Computed values

We ran PBEsol, harmonic on TcLuB4 (#65) and found that its edge ratio ν_high/ν_low of the lowest-frequency vibrational band gap calculated with PBEsol (1 if no gap opens) is 1.08, its harmonic ZPVE at the GGA-PBEsol level is 87.8 meV atom⁻¹ and its PBEsol vibrational entropy S_vib at 298 K is 87.6 J/(mol K).
In the lab, CuAlO2 (R-3m) shows a standard entropy of 16 cal/(mol K) (298 K). We ran PBEsol on delafossite CuAlO2 (R-3m) and found that its entropy at 298.15 K is 65.20 J/(mol K).
We ran PET-OMAD-S (machine-learned potential) on K4HF3 (#221) and found that its average linear thermal expansion coefficient at 300 K is 41.46 ppm/K, its mode-averaged Grüneisen parameter at T = 300 K is 1.702, its heat capacity at constant pressure (300 K) is 189.12 J/(mol K) and its entropy at 298.15 K is 257.36 J/(mol K).
When ordered Ba0.5Sr0.5I2 (#174) is calculated with a learned potential, harmonic, at constant volume, on a structure that the potential relaxed and DFT didn't, the harmonic phonon heat capacity at 298 K calculated with a machine-learned potential is 73.8 J/(mol K).
We ran PET-OMAD-S (machine-learned potential) on TaHf2C2N (#164) and found that its lowest Γ-point phonon frequency excluding acoustic modes (imaginary reported as negative) is 109.3 cm^-1, its average linear thermal expansion coefficient at 300 K is 5.546 ppm/K, its linear thermal expansion coefficient perpendicular to the c axis at 300 K is 5.534 ppm/K, its linear thermal expansivity along c at 300 K is 5.569 ppm/K, its mode-averaged Grüneisen parameter at T = 300 K is 1.610 and its heat capacity at constant pressure (300 K) is 113.64 J/(mol K).
When MgRbF3 (#221) is calculated with a learned potential, harmonic, on a structure that the potential relaxed and DFT didn't, the upper-to-lower edge frequency ratio of the lowest phonon band gap (machine-learning potential, 1 if no gap) is 1.12, the MLIP zero-point energy E_ZPE is 47.9 meV atom⁻¹ and the vibrational contribution to the entropy at T = 298 K (ML potential) is 121.0 J/(mol K).
When ordered Zn0.25Cd0.75Se (#8) is calculated with PET-OMAD-S (machine-learned potential), the average linear thermal expansion coefficient at 300 K is 4.206 ppm/K, the mode-averaged Grüneisen parameter at T = 300 K is 0.448, the heat capacity at constant pressure (300 K) is 48.08 J/(mol K) and the entropy at 298.15 K is 84.10 J/(mol K).
Measurements on TaC (Fm-3m) at ambient pressure find a heat capacity of 36.8 J/(mol K) (298.15 K) and a standard entropy of 10.1 cal/(mol K) (S(298.15 K) - S(0 K)). Measurements on TaC (fcc, Fm-3m) at ambient pressure find a linear thermal expansion coefficient of 6.29 10⁻⁶/K. When rock-salt TaC (under an applied pressure of 5 GPa) is calculated with PET-OMAD-S (machine-learned potential), the average linear thermal expansion coefficient at 300 K is 6.113 ppm/K, the mode-averaged Grüneisen parameter at T = 300 K is 2.144, the heat capacity at constant pressure (300 K) is 36.76 J/(mol K) and the entropy at 298.15 K is 46.14 J/(mol K).
We ran PBEsol on Cd2BaP2 (#164) and found that its lowest Γ-point phonon frequency excluding acoustic modes (imaginary reported as negative) is 68.26 cm^-1, its average linear thermal expansion coefficient at 300 K is 13.18 ppm/K, its linear thermal expansion coefficient perpendicular to the c axis at 300 K is 11.19 ppm/K, its linear thermal expansivity along c at 300 K is 17.16 ppm/K, its mode-averaged Grüneisen parameter at T = 300 K is 1.449 and its heat capacity at constant pressure (300 K) is 120.10 J/(mol K).
As measured, ZnF2 (P42/mnm) has a linear thermal expansion coefficient of 9.8 10⁻⁶/K, a Grüneisen parameter of 0.97, a heat capacity of 65.7 J/(mol K) (298 K) and a standard entropy of 73.7 J/(mol K) (298 K). We ran PBEsol on rutile ZnF2 and found that its average linear thermal expansion coefficient at 300 K is 7.608 ppm/K, its mode-averaged Grüneisen parameter at T = 300 K is 0.809, its heat capacity at constant pressure (300 K) is 65.52 J/(mol K) and its entropy at 298.15 K is 75.66 J/(mol K).
We ran PET-OMAD-S (machine-learned potential) on Co2RhAl3 (P-3m1) and found that its average linear thermal expansion coefficient at 300 K is 9.622 ppm/K, its mode-averaged Grüneisen parameter at T = 300 K is 1.750, its heat capacity at constant pressure (300 K) is 132.84 J/(mol K) and its entropy at 298.15 K is 137.94 J/(mol K).
We ran PET-OMAD-S (machine-learned potential) on ordered Hf0.75Zr0.25C (#221) and found that its average linear thermal expansion coefficient at 300 K is 6.132 ppm/K, its mode-averaged Grüneisen parameter at T = 300 K is 1.597, its heat capacity at constant pressure (300 K) is 38.62 J/(mol K) and its entropy at 298.15 K is 39.84 J/(mol K).
We ran PET-OMAD-S (machine-learned potential) on ordered In0.25Al0.75As (#215) and found that its lowest Γ-point phonon frequency excluding acoustic modes (imaginary reported as negative) is 56.74 cm^-1, its average linear thermal expansion coefficient at 300 K is 4.256 ppm/K, its mode-averaged Grüneisen parameter at T = 300 K is 0.521, its heat capacity at constant pressure (300 K) is 45.34 J/(mol K) and its entropy at 298.15 K is 62.32 J/(mol K).
When K2Sr(OH)2Se·6H2O (#99) is calculated with r2SCAN+rVV10, harmonic, the upper edge divided by lower edge of the lowest-frequency gap in the r2SCAN phonon spectrum (set to 1 without a gap) is 1.08, the r2SCAN ZPE is 188.8 meV atom⁻¹ and the phonon entropy at 298 K calculated with r2SCAN is 429 J/(mol K).
We ran harmonic phonons (PBEsol, with r2SCAN's Born charges) on Cs2PdI2Br4 (I4/mmm) (element: Cs) and found that its edge ratio ν_high/ν_low of the lowest-frequency vibrational band gap calculated with PBEsol (1 if no gap opens) is 1.21, its harmonic ZPVE at the GGA-PBEsol level is 15.9 meV atom⁻¹, its PBEsol vibrational entropy S_vib at 298 K is 479.7 J/(mol K), its harmonic C_v(298 K) from PBEsol is 219.6 J/(mol K), its mean vibration frequency ⟨ω⟩ of cesium atoms with the PBEsol functional is 44 cm^-1 and its single-axis r.m.s. vibration amplitude of cesium at 298 K calculated with the PBEsol functional is 0.208 Å.
In the lab, Ta (Im-3m) shows a linear thermal expansion coefficient of 6.7 10⁻⁶/K (mean up to 100 C), a Grüneisen parameter of 1.7 (298 K), a heat capacity of 25.3 J/(mol K) (bcc, 298 K) and a standard entropy of 41.5 J/(mol K) (298.15 K, evaluated compilation). When bcc Ta is calculated with PBEsol, the average linear thermal expansion coefficient at 300 K is 6.591 ppm/K, the mode-averaged Grüneisen parameter at T = 300 K is 1.763, the heat capacity at constant pressure (300 K) is 25.42 J/(mol K) and the entropy at 298.15 K is 41.25 J/(mol K).
We ran harmonic phonons (r2SCAN+U+rVV10, with PBEsol+U's Born charges) on Mn2Ge3O8 (R-3m) (element: Ge) and found that its first phononic bandgap edge ratio f_upper/f_lower from r2SCAN+U (1 when there is no gap) is 1.01, its vibrational zero-point energy at the r2SCAN+U level is 74.6 meV atom⁻¹, its vibrational entropy at 298 K (r2SCAN+U) is 205 J/(mol K), its phonon heat capacity at 298 K in the harmonic approximation (r2SCAN+U) is 235 J/(mol K), its r2SCAN+U germanium phonon band center is 284 cm^-1 and its mean force constant of the germanium sublattice at the r²SCAN+U level is 439 N/m.
We ran PBEsol, quasi-harmonic to first order, at constant pressure on AlTiAu2 (#225) and found that its constant-pressure heat capacity at 300 K calculated with PBEsol is 100.0 J/(mol K).
We ran PBEsol on ScMg3B8 (#191) and found that its average linear thermal expansion coefficient at 300 K is 7.261 ppm/K, its mode-averaged Grüneisen parameter at T = 300 K is 1.275, its heat capacity at constant pressure (300 K) is 193.0 J/(mol K) and its entropy at 298.15 K is 133.4 J/(mol K).
We ran PBEsol on CdZn2SSe2 (I-4m2) and found that its lowest Γ-point phonon frequency excluding acoustic modes (imaginary reported as negative) is 49.54 cm^-1, its average linear thermal expansion coefficient at 300 K is 6.068 ppm/K, its mode-averaged Grüneisen parameter at T = 300 K is 0.692, its heat capacity at constant pressure (300 K) is 141.42 J/(mol K) and its entropy at 298.15 K is 218.52 J/(mol K).
We ran PBEsol on Rh2CaP2 (#139) and found that its lowest Γ-point phonon frequency excluding acoustic modes (imaginary reported as negative) is 97.69 cm^-1, its average linear thermal expansion coefficient at 300 K is 11.29 ppm/K, its mode-averaged Grüneisen parameter at T = 300 K is 2.058, its heat capacity at constant pressure (300 K) is 116.80 J/(mol K) and its entropy at 298.15 K is 136.30 J/(mol K).
We ran a learned potential, harmonic, at constant volume, on a structure that the potential relaxed and DFT didn't on SnTa2 (#62) (element: Sn) and found that its harmonic phonon heat capacity at 298 K calculated with a machine-learned potential is 71.7 J/(mol K).
Measurements on MgMoO4 (C2/m) find a volume of 13.23 Å³/atom (293 K, diffraction) and a standard entropy of 118.8 J/(mol K) (298 K). When MgMoO4 (Cmcm) (temperature: 300) is calculated with PET-OMAD, anharmonic (SCPH), at 300 K (on a structure that the potential relaxed and DFT didn't), the equilibrium volume at 300 K (SCPH, MLIP) is 13.33 Å3/atom and the vibrational entropy at 300 K by SCPH in a learned potential is 112.8 J/(mol K).
When ReCr2O6 (#136) is calculated with PET-OMat, quasi-harmonic to first order, at constant pressure, on a structure that the potential relaxed and DFT didn't, the constant-pressure heat capacity at 300 K from a machine-learning potential is 165.6 J/(mol K).
We ran a learned potential, harmonic, at constant volume, on a structure that the potential relaxed and DFT didn't on AlZn2SbN4 (#7) (element: Sb) and found that its harmonic phonon heat capacity at 298 K calculated with a machine-learned potential is 140.8 J/(mol K).
We ran PBEsol, quasi-harmonic to first order, at constant pressure, with the electrons' part, if any on In4Pt2Th5 (#55) and found that its constant-pressure heat capacity at 300 K calculated with PBEsol is 279 J/(mol K).
We ran PBEsol, harmonic on Co2SrGe2 (#139) (element: Ge) and found that its edge ratio ν_high/ν_low of the lowest-frequency vibrational band gap calculated with PBEsol (1 if no gap opens) is 1, its harmonic ZPVE at the GGA-PBEsol level is 34.7 meV atom⁻¹, its PBEsol vibrational entropy S_vib at 298 K is 154.5 J/(mol K), its harmonic C_v(298 K) from PBEsol is 115.5 J/(mol K), its mean vibration frequency ⟨ω⟩ of germanium atoms with the PBEsol functional is 187 cm^-1 and its single-axis r.m.s. vibration amplitude of germanium at 298 K calculated with the PBEsol functional is 0.078 Å.
We ran PET-OMAD-S (machine-learned potential) on B3As2Sb (#119) and found that its entropy at 298.15 K is 110.46 J/(mol K).
When AlMgSiN3 (#4) is calculated with PBEsol, quasi-harmonic to first order, at constant pressure, the constant-pressure heat capacity at 300 K calculated with PBEsol is 93.6 J/(mol K).
We ran PBEsol on Ga3P2N (P3m1) and found that its lowest Γ-point phonon frequency excluding acoustic modes (imaginary reported as negative) is 70.04 cm^-1, its average linear thermal expansion coefficient at 300 K is 6.728 ppm/K, its linear thermal expansion coefficient perpendicular to the c axis at 300 K is 8.985 ppm/K, its linear thermal expansivity along c at 300 K is 2.216 ppm/K, its mode-averaged Grüneisen parameter at T = 300 K is 0.968 and its heat capacity at constant pressure (300 K) is 127.62 J/(mol K).
When Ga3P2As (I-4m2) is calculated with PET-OMAD-S (machine-learned potential), the lowest Γ-point phonon frequency excluding acoustic modes (imaginary reported as negative) is 77.53 cm^-1, the average linear thermal expansion coefficient at 300 K is 5.415 ppm/K, the mode-averaged Grüneisen parameter at T = 300 K is 0.669, the heat capacity at constant pressure (300 K) is 135.06 J/(mol K) and the entropy at 298.15 K is 175.20 J/(mol K).
When NaCo2P2 (I4/mmm) is calculated with a learned potential, harmonic, on a structure that the potential relaxed and DFT didn't, the upper-to-lower edge frequency ratio of the lowest phonon band gap (machine-learning potential, 1 if no gap) is 1.31, the MLIP zero-point energy E_ZPE is 45.8 meV atom⁻¹ and the vibrational contribution to the entropy at T = 298 K (ML potential) is 126.5 J/(mol K).